compound, space group, lab value, functional, result
Be2SiO4, No. 111, "Be2SiO4 (R-3): band gap = 8.5 eV (single crystal, 300 K, estimate from VUV reflection and luminescence excitation spectra)", r²SCAN, computed VBM–CBM gap 6.86 eV
Ta-W-Mo compound TaW2Mo, No. 225, -, r²SCAN, lattice constant a 6.382 angstrom; crystal density 16.47 g/cm³; mean distance to the closest neighbouring atom 2.764 angstrom; shortest interatomic distance 2.764 angstrom